| Formula | Space group | System | Method | Remark | Result | experimental value |
|---|---|---|---|---|---|---|
| BaGa$_{4}$O$_{7}$ | No. 15 | - | r2SCAN+rVV10 | - | enthalpy of formation -2.33 eV atom⁻¹ | - |
| AlPSe$_{4}$ | No. 5 | Se$_{P}^{×}$, 36-atom simulation cell | LDA | doubtful | total spin moment per cell 0.458 μ_B; maximum site-projected spin moment 0.039 μ_B | - |
| NiAsP | No. 9 | - | r2SCAN | - | enthalpy of formation -0.28 eV atom⁻¹ | - |
| TaTiMo | I4mm | - | PBEsol | - | ρλ product along [001] 11.33 10⁻¹⁶ Ω m² | - |
| HoIr$_{2}$ | No. 227 | - | PBE | - | shear modulus G 90 GPa; elastic modulus (E) 235 GPa | - |
| Ta$_{2}$Os$_{4}$PtAu | No. 139 | - | PBE | - | ρ 20.34 g/cm3; ΔE vs. competing phases 64 meV per atom; E$_{coh}$ per atom 7.49 eV atom⁻¹; total DOS at the Fermi energy 0.41 per eV per atom | - |
| CoCrF$_{6}$ | No. 2 | start: r²SCAN | spin-polarised G₀W₀@r2SCAN | - | lowest empty d level relative to the conduction band minimum (G0W0 on top of r²SCAN) 0.00 eV | - |
| HgAl2S4 | Fd-3m | - | r2SCAN | - | enthalpy of formation -0.97 eV atom⁻¹ | - |
| CdAlSbTe | No. 25 | - | r2SCAN | - | calculated minimum direct energy gap 1.39 eV | - |
| Na$_{2}$HfF$_{6}$ | No. 146 | - | HSE06 | - | calculated minimum direct energy gap 9.32 eV; ρ 3.84 g/cm3; ΔE vs. competing phases 30 meV per atom | - |
| Al | - | - | r2SCAN | - | density of electronic states g(E) within roughly 0.2 eV on either side of the Fermi level 0.349 states/eV per atom; mean Fermi speed 15.40 10⁵ m/s; Voigt–Reuss–Hill shear modulus 45.07 GPa; Young's modulus E in the Hill approximation 116.3 GPa; elastic stiffness c11 144.8 GPa; elastic stiffness c12 66.65 GPa | shear modulus 25.5 GPa (polycrystal, 293 K), Young's modulus 69 GPa (bulk), C11 108 GPa (fcc), C12 62 GPa (fcc) |
| stage-2 LiC$_{12}$ | - | ultrathin sheet, number of layers: 1 | PBE+D3(BJ) | - | cleaving energy 0.35 J/m^2 | - |
| cubic Ti$_{2}$C | - | - | PBEsol | - | average linear CTE at 300 K from full quasi-harmonic PBEsol calculations 4.5 10⁻⁶/K; PBEsol percentage of the other modes' thermal expansion cancelled at 300 K by phonons that stiffen on expansion 0.0 %; mismatch of mean α$_{L}$(300–1000 K) with 8 × 10⁻⁶ K⁻¹ (DFT-PBEsol) 2.7 10⁻⁶/K | - |
| RbAsO2 | Pbcm | - | r2SCAN | - | net spin moment 0.00 Bohr magnetons per atom | - |
| Zr$_{2}$Fe$_{3}$Be | No. 194 | - | r2SCAN | - | ρ 7.03 g/cm3; ΔE vs. competing phases 18 meV per atom; E$_{coh}$ per atom 5.05 eV atom⁻¹; total DOS at the Fermi energy 0.23 per eV per atom | - |
| CuMnP$_{2}$S$_{6}$ | No. 5 | - | r2SCAN linear response, Monte Carlo | - | Néel temperature from linear-response theory 82 K | - |
| LiZnAl$_{3}$P$_{4}$ | No. 115 | - | r2SCANh | - | calculated band gap 2.00 eV | - |
| CaRu$_{2}$SiAs | No. 129 | - | r2SCAN+rVV10 | - | ρ 6.67 g/cm3; ΔE vs. competing phases 25 meV per atom; E$_{coh}$ per atom 5.47 eV atom⁻¹; total DOS at the Fermi energy 0.49 per eV per atom | - |
| RuB$_{3}$ | No. 187 | - | r2SCAN | - | bulk modulus 298 GPa; shear modulus G 179 GPa; elastic modulus (E) 447 GPa | - |
| LiMg2Ir | Fm-3m | - | r2SCAN, for the best-conducting or the mean polarisation | above a zero of ε1 at 0.93 eV that is too damped to count | lowest plasmon excitation energy (polarization-averaged or polarized along the best-conducting direction) 5.84 eV | - |
| NaCl-type HfC | - | - | PBE | - | density of electronic states g(E) within roughly 0.2 eV on either side of the Fermi level 0.141 states/eV per atom; Voigt–Reuss–Hill shear modulus 185.0 GPa; Young's modulus E in the Hill approximation 441.9 GPa; elastic stiffness c11 514.3 GPa; elastic stiffness c12 104.2 GPa; elastic stiffness c44 172.7 GPa | shear modulus 193 GPa (300 K), Young's modulus 410 GPa (ceramic), C11 500 GPa (B1 NaCl, 298 K), C12 114 GPa (B1 NaCl, 298 K), C44 180 GPa |
| BiInO$_{3}$ | No. 62 | - | r2SCAN+rVV10 | - | enthalpy of formation -1.60 eV atom⁻¹ | - |
| Tb3NiAl5 | P-62m | - | r2SCAN | - | compression modulus 80 GPa | - |
| Tc$_{3}$Al | No. 194 | - | anisotropic Eliashberg theory in PBEsol | - | critical temperature within the anisotropic Migdal–Eliashberg formalism 15.5 K | - |